We ran r2SCAN+rVV10 shifted to the HSE06 gap on C7H5Cl2O2Re (space group P21/m) and found that its long-wavelength refractive index is 1.93, its clamped-ion dielectric permittivity ε(∞) is 3.72, its index of refraction at 589 nm is 1.99, its birefringence Δn at long wavelengths is 0.140, its Δn at 589 nm is 0.158 and its Abbe number (νd) is 20. When C12H34N2Nd2O26P4 (space group P-1, No. 2) is calculated with r2SCAN+rVV10 shifted to the HSE06 gap, the long-wavelength refractive index is 1.58, the clamped-ion dielectric permittivity ε(∞) is 2.50, the index of refraction at 589 nm is 1.60, the birefringence Δn at long wavelengths is 0.049, the Δn at 589 nm is 0.052 and the Abbe number (νd) is 66. We ran r2SCAN+rVV10 shifted to the HSE06 gap on KPuSnS3 (space group P21/m) and found that its long-wavelength refractive index is 2.37, its clamped-ion dielectric permittivity ε(∞) is 5.60, its index of refraction at 589 nm is 2.63, its birefringence Δn at long wavelengths is 0.319, its Δn at 589 nm is 0.499 and its E_onset (direct absorption, α = 1/μm) is 1.91 eV. When Ag2NdTlS3 (space group Pnma, No. 62) is calculated with r2SCAN shifted to the HSE06 gap, the long-wavelength refractive index is 2.70, the clamped-ion dielectric permittivity ε(∞) is 7.30, the index of refraction at 589 nm is 2.99, the birefringence Δn at long wavelengths is 0.003, the Δn at 589 nm is 0.073 and the E_onset (direct absorption, α = 1/μm) is 2.38 eV. When Li4CaB10O20H4 (space group Pnc2, No. 30) is calculated with r2SCAN shifted to the HSE06 gap, the long-wavelength refractive index is 1.58, the clamped-ion dielectric permittivity ε(∞) is 2.48, the index of refraction at 589 nm is 1.59, the birefringence Δn at long wavelengths is 0.029, the Δn at 589 nm is 0.030 and the Abbe number (νd) is 88. When WHfK2O6 (space group Fm-3m, No. 225) is calculated with r2SCAN shifted to the HSE06 gap, the long-wavelength refractive index is 2.14, the clamped-ion dielectric permittivity ε(∞) is 4.56, the index of refraction at 589 nm is 2.22, the Abbe number (νd) is 19, the E_onset (direct absorption, α = 1/μm) is 4.07 eV and the calculated E_onset − Eg is 0.64 eV. We ran r2SCAN+rVV10 shifted to the HSE06 gap on TbSm2Cs3Se6 (space group C2/m, No. 12) and found that its long-wavelength refractive index is 2.29, its clamped-ion dielectric permittivity ε(∞) is 5.24, its index of refraction at 589 nm is 2.44, its birefringence Δn at long wavelengths is 0.082, its Δn at 589 nm is 0.117 and its Abbe number (νd) is 10. We ran r2SCAN+U shifted to the HSE06 gap on Mo2Ba2F11 (space group P3_2, No. 145) and found that its long-wavelength refractive index is 1.60, its clamped-ion dielectric permittivity ε(∞) is 2.57, its index of refraction at 589 nm is 1.61, its birefringence Δn at long wavelengths is 0.003, its Δn at 589 nm is 0.009 and its E_onset (direct absorption, α = 1/μm) is 1.63 eV. When Pa2MgBa3O9 (space group P-3m1, No. 164) is calculated with r2SCAN shifted to the HSE06 gap + SOC, the long-wavelength refractive index is 1.95, the clamped-ion dielectric permittivity ε(∞) is 3.79, the index of refraction at 589 nm is 1.98, the birefringence Δn at long wavelengths is 0.015, the Δn at 589 nm is 0.016 and the Abbe number (νd) is 43. When Cs3La3PuO8 (space group R-3m) is calculated with r2SCAN shifted to the HSE06 gap, the long-wavelength refractive index is 1.82, the clamped-ion dielectric permittivity ε(∞) is 3.33, the index of refraction at 589 nm is 1.86, the birefringence Δn at long wavelengths is 0.102, the Δn at 589 nm is 0.113 and the Abbe number (νd) is 37. We ran r2SCAN+U+rVV10 shifted to the HSE06 gap on Cs3TiCl6 (space group C2/c) and found that its long-wavelength refractive index is 1.71, its clamped-ion dielectric permittivity ε(∞) is 2.92, its index of refraction at 589 nm is 1.74, its birefringence Δn at long wavelengths is 0.011, its Δn at 589 nm is 0.013 and its Abbe number (νd) is 34. We ran r2SCAN shifted to the HSE06 gap on Hg-1212 (Hg1212) and found that its long-wavelength refractive index is 2.35, its clamped-ion dielectric permittivity ε(∞) is 5.51, its index of refraction at 589 nm is 2.90, its birefringence Δn at long wavelengths is 0.274, its Δn at 589 nm is 0.895 and its E_onset (direct absorption, α = 1/μm) is 2.40 eV. We ran r2SCAN+U shifted to the HSE06 gap on KNiAl2(PO4)3·2H2O (space group C2/c) and found that its long-wavelength refractive index is 1.57, its clamped-ion dielectric permittivity ε(∞) is 2.46, its index of refraction at 589 nm is 1.58, its birefringence Δn at long wavelengths is 0.031, its Δn at 589 nm is 0.032 and its Abbe number (νd) is 82. We ran r2SCAN shifted to the HSE06 gap on CrAgO4 (space group P2_1/c, No. 14) and found that its long-wavelength refractive index is 2.69, its clamped-ion dielectric permittivity ε(∞) is 7.26, its index of refraction at 589 nm is 2.78, its birefringence Δn at long wavelengths is 0.821, its Δn at 589 nm is 0.989 and its E_onset (direct absorption, α = 1/μm) is 1.70 eV. We ran r2SCAN+rVV10 shifted to the HSE06 gap on GaPSe4 (space group P2_1/c, No. 14) and found that its long-wavelength refractive index is 2.54, its clamped-ion dielectric permittivity ε(∞) is 6.44, its index of refraction at 589 nm is 2.73, its birefringence Δn at long wavelengths is 0.123, its Δn at 589 nm is 0.154 and its E_onset (direct absorption, α = 1/μm) is 2.83 eV. We ran r2SCAN+rVV10 shifted to the HSE06 gap on Tl2K2S3 (space group C2/m, No. 12) and found that its long-wavelength refractive index is 3.09, its clamped-ion dielectric permittivity ε(∞) is 9.53, its birefringence Δn at long wavelengths is 2.214, its Δn at 589 nm is 0.415, its E_onset (direct absorption, α = 1/μm) is 1.23 eV and its calculated E_onset − Eg is 0.21 eV. When C14H14F3NO3 (space group P-1, No. 2) is calculated with r2SCAN+rVV10 shifted to the HSE06 gap, the long-wavelength refractive index is 1.84, the clamped-ion dielectric permittivity ε(∞) is 3.40, the index of refraction at 589 nm is 2.02, the birefringence Δn at long wavelengths is 0.695, the Δn at 589 nm is 1.063 and the E_onset (direct absorption, α = 1/μm) is 2.94 eV. When Sr2H3I (space group P-3m1, No. 164) is calculated with r2SCAN shifted to the HSE06 gap, the long-wavelength refractive index is 2.03, the clamped-ion dielectric permittivity ε(∞) is 4.12, the index of refraction at 589 nm is 2.11, the birefringence Δn at long wavelengths is 0.019, the Δn at 589 nm is 0.036 and the Abbe number (νd) is 17. We ran r2SCAN+rVV10 shifted to the HSE06 gap on C16H18Cl2O2Sn (space group P-1, No. 2) and found that its long-wavelength refractive index is 1.76, its clamped-ion dielectric permittivity ε(∞) is 3.09, its index of refraction at 589 nm is 1.80, its birefringence Δn at long wavelengths is 0.134, its Δn at 589 nm is 0.147 and its Abbe number (νd) is 23. When NiGeF6 (space group P-31c, No. 163) is calculated with r2SCAN+U shifted to the HSE06 gap, the long-wavelength refractive index is 1.50, the clamped-ion dielectric permittivity ε(∞) is 2.26, the index of refraction at 589 nm is 1.51, the birefringence Δn at long wavelengths is 0.004, the Δn at 589 nm is 0.005 and the Abbe number (νd) is 82. Experiment gives (NH4)2BeF4 (Pnma) a refractive index of 1.401 (powder, at 589 nm, middle principal value, grain immersion in white light). We ran r2SCAN+rVV10 shifted to the HSE06 gap on (NH4)2BeF4 (space group Pnma) and found that its long-wavelength refractive index is 1.40, its clamped-ion dielectric permittivity ε(∞) is 1.97, its index of refraction at 589 nm is 1.41, its birefringence Δn at long wavelengths is 0.016, its Δn at 589 nm is 0.016 and its Abbe number (νd) is 120. When UPb2Cs2Te6 (space group C2/m, No. 12) is calculated with r2SCAN+rVV10 shifted to the HSE06 gap, the long-wavelength refractive index is 2.83, the clamped-ion dielectric permittivity ε(∞) is 8.01, the index of refraction at 589 nm is 3.35, the birefringence Δn at long wavelengths is 0.517, the Δn at 589 nm is 0.947 and the E_onset (direct absorption, α = 1/μm) is 1.69 eV. We ran r2SCAN+rVV10 shifted to the HSE06 gap on TcCs2I5Br (space group I4mm, No. 107) and found that its long-wavelength refractive index is 2.26, its clamped-ion dielectric permittivity ε(∞) is 5.10, its index of refraction at 589 nm is 2.72, its birefringence Δn at long wavelengths is 0.084, its Δn at 589 nm is 0.261 and its E_onset (direct absorption, α = 1/μm) is 2.12 eV. When C18H18N4O8S2Zn (space group P-1) is calculated with r2SCAN+rVV10 shifted to the HSE06 gap, the long-wavelength refractive index is 1.88, the clamped-ion dielectric permittivity ε(∞) is 3.53, the index of refraction at 589 nm is 1.96, the birefringence Δn at long wavelengths is 0.513, the Δn at 589 nm is 0.624 and the Abbe number (νd) is 14. When ZnSmFrSe3 (space group Cmcm, No. 63) is calculated with r2SCAN+rVV10 shifted to the HSE06 gap, the long-wavelength refractive index is 2.31, the clamped-ion dielectric permittivity ε(∞) is 5.35, the index of refraction at 589 nm is 2.45, the birefringence Δn at long wavelengths is 0.114, the Δn at 589 nm is 0.147 and the Abbe number (νd) is 12. We ran r2SCAN shifted to the HSE06 gap on BiKP2S6 (space group P2_1, No. 4) and found that its long-wavelength refractive index is 2.45, its clamped-ion dielectric permittivity ε(∞) is 6.02, its index of refraction at 589 nm is 2.63, its birefringence Δn at long wavelengths is 0.080, its Δn at 589 nm is 0.094 and its Abbe number (νd) is 10. We ran r2SCAN shifted to the HSE06 gap on KP4N7 (space group Pmn21) and found that its long-wavelength refractive index is 1.94, its clamped-ion dielectric permittivity ε(∞) is 3.78, its index of refraction at 589 nm is 1.97, its birefringence Δn at long wavelengths is 0.040, its Δn at 589 nm is 0.043 and its Abbe number (νd) is 47. When Al2Bi2BaO7 (space group R32, No. 155) is calculated with r2SCAN shifted to the HSE06 gap, the long-wavelength refractive index is 1.86, the clamped-ion dielectric permittivity ε(∞) is 3.45, the index of refraction at 589 nm is 1.90, the birefringence Δn at long wavelengths is 0.072, the Δn at 589 nm is 0.082 and the Abbe number (νd) is 27. We ran r2SCAN shifted to the HSE06 gap on Na2Ga2SeS2 (space group C2/m) and found that its long-wavelength refractive index is 2.30, its clamped-ion dielectric permittivity ε(∞) is 5.30, its index of refraction at 589 nm is 2.45, its birefringence Δn at long wavelengths is 0.075, its Δn at 589 nm is 0.072 and its E_onset (direct absorption, α = 1/μm) is 2.71 eV. We ran r2SCAN shifted to the HSE06 gap on Ba6Co25S27 (space group P-1) and found that its long-wavelength refractive index is 3.61, its clamped-ion dielectric permittivity ε(∞) is 13.0, its index of refraction at 589 nm is 3.13, its birefringence Δn at long wavelengths is 0.148, its Δn at 589 nm is 0.398 and its E_onset (direct absorption, α = 1/μm) is 1.00 eV. We ran r2SCAN shifted to the HSE06 gap on V4CaNa2O12 (space group P4/nbm, No. 125) and found that its long-wavelength refractive index is 1.95, its clamped-ion dielectric permittivity ε(∞) is 3.79, its index of refraction at 589 nm is 2.00, its birefringence Δn at long wavelengths is 0.031, its Δn at 589 nm is 0.025 and its Abbe number (νd) is 23. We ran r2SCAN+rVV10 shifted to the HSE06 gap on TmTbRb2Te4 (space group P2/m, No. 10) and found that its long-wavelength refractive index is 2.48, its clamped-ion dielectric permittivity ε(∞) is 6.13, its index of refraction at 589 nm is 2.76, its birefringence Δn at long wavelengths is 0.151, its Δn at 589 nm is 0.275 and its E_onset (direct absorption, α = 1/μm) is 2.87 eV.